DFT results

BeHgS2 [P-4m2]
functional: PET-OMAD-S (machine-learned potential)
mean coefficient of linear thermal expansion at T = 300 K: 7.490 10⁻⁶/K
Grüneisen parameter at 300 K: 0.897
constant-pressure heat capacity at 300 K: 85.60 J/(mol K)
S_298.15: 115.80 J/(mol K)

B2 TaMo
functional: DFT (PBEsol)
mean coefficient of linear thermal expansion at T = 300 K: 5.596 10⁻⁶/K
Grüneisen parameter at 300 K: 1.715
constant-pressure heat capacity at 300 K: 48.26 J/(mol K)
S_298.15: 64.24 J/(mol K)

rocksalt sodium fluoride (NaF), P = 6 GPa
functional: PET-OMAD-S (machine-learned potential)
mean coefficient of linear thermal expansion at T = 300 K: 21.75 10⁻⁶/K
Grüneisen parameter at 300 K: 1.496
constant-pressure heat capacity at 300 K: 45.04 J/(mol K)
S_298.15: 45.26 J/(mol K)
lab value: NaF (Fm-3m) at ambient pressure: linear thermal expansion coefficient 33.13 10⁻⁶/K (300 K), Grüneisen parameter 1.51 (298 K); NaF (rock salt (B1), Fm-3m) at ambient pressure: heat capacity 46.82 J/(mol K) (298 K); NaF (villiaumite, Fm-3m) at ambient pressure: standard entropy 51.3 J/(mol K)

rocksalt calcium selenide (CaSe)
functional: DFT (PBE)
mean coefficient of linear thermal expansion at T = 300 K: 15.82 10⁻⁶/K
Grüneisen parameter at 300 K: 1.518
constant-pressure heat capacity at 300 K: 48.80 J/(mol K)
S_298.15: 71.92 J/(mol K)
lab value: heat capacity 48.1 J/(mol K) (B1, 298.15 K), standard entropy 69.1 J/(mol K) (298 K)

rocksalt lanthanum arsenide (LaAs) [Fm-3m, no. 225]
functional: PET-OMAD-S (machine-learned potential)
mean coefficient of linear thermal expansion at T = 300 K: 12.49 10⁻⁶/K
Grüneisen parameter at 300 K: 2.008
constant-pressure heat capacity at 300 K: 49.94 J/(mol K)
S_298.15: 90.06 J/(mol K)

chalcopyrite silver aluminium sulfide (AgAlS2)
functional: PET-OMAD-S (machine-learned potential)
mean coefficient of linear thermal expansion at T = 300 K: 3.669 10⁻⁶/K
Grüneisen parameter at 300 K: 0.444
constant-pressure heat capacity at 300 K: 88.12 J/(mol K)
S_298.15: 126.32 J/(mol K)

body-centered cubic molybdenum (Mo)
functional: DFT (PBEsol)
mean coefficient of linear thermal expansion at T = 300 K: 4.877 10⁻⁶/K
Grüneisen parameter at 300 K: 1.609
constant-pressure heat capacity at 300 K: 23.77 J/(mol K)
S_298.15: 28.64 J/(mol K)
lab value: linear thermal expansion coefficient 4.9 10⁻⁶/K (bcc), Grüneisen parameter 1.52, heat capacity 24.1 J/(mol K) (solid), standard entropy 6.83 cal/(mol K) (298 K, low-temperature calorimetry)

ε-hafnium dihydride (HfH2)
functional: PET-OMAD-S (machine-learned potential)
mean coefficient of linear thermal expansion at T = 300 K: 5.732 10⁻⁶/K
Grüneisen parameter at 300 K: 1.342
constant-pressure heat capacity at 300 K: 30.27 J/(mol K)
S_298.15: 42.06 J/(mol K)

sodium magnesium zinc arsenide (Na2MgZnAs2) [P-4m2, no. 115]
functional: PET-OMAD-S (machine-learned potential)
mean coefficient of linear thermal expansion at T = 300 K: 25.58 10⁻⁶/K
Grüneisen parameter at 300 K: 1.483
constant-pressure heat capacity at 300 K: 147.12 J/(mol K)
S_298.15: 216.54 J/(mol K)

cubic barium chloride (BaCl2) [Fm-3m, no. 225]
functional: PET-OMAD-S (machine-learned potential)
mean coefficient of linear thermal expansion at T = 300 K: 30.58 10⁻⁶/K
Grüneisen parameter at 300 K: 2.318
constant-pressure heat capacity at 300 K: 77.34 J/(mol K)
S_298.15: 127.77 J/(mol K)
lab value: BaCl2 (Pnma): heat capacity 75.1 J/(mol K) (298.15 K), standard entropy 123.7 J/(mol K) (298.15 K, evaluated compilation)

ferroelectric lithium tantalate (LiTaO3) [R3c, no. 161]
functional: DFT (PBEsol)
mean coefficient of linear thermal expansion at T = 300 K: 10.99 10⁻⁶/K
basal-plane linear expansion coefficient α_⊥ at 300 K: 15.60 10⁻⁶/K
linear expansion coefficient α_∥c at 300 K: 1.768 10⁻⁶/K
Grüneisen parameter at 300 K: 1.427
constant-pressure heat capacity at 300 K: 96.40 J/(mol K)
S_298.15: 91.85 J/(mol K)
lab value: linear thermal expansion coefficient 4.2 10⁻⁶/K (along c, 300 K), linear thermal expansion coefficient 16.1 10⁻⁶/K (single crystal, in the basal plane, 298 K), linear thermal expansion coefficient 4.1 10⁻⁶/K (single crystal, along c), heat capacity 100 J/(mol K) (298 K, light-pulse heating), standard entropy 90 J/(mol K) (hexagonal, 298 K)

ordered InSb0.5As0.5 [P-4m2, no. 115]
functional: PET-OMAD-S (machine-learned potential)
mean coefficient of linear thermal expansion at T = 300 K: 4.670 10⁻⁶/K
Grüneisen parameter at 300 K: 0.506
constant-pressure heat capacity at 300 K: 48.12 J/(mol K)
S_298.15: 83.72 J/(mol K)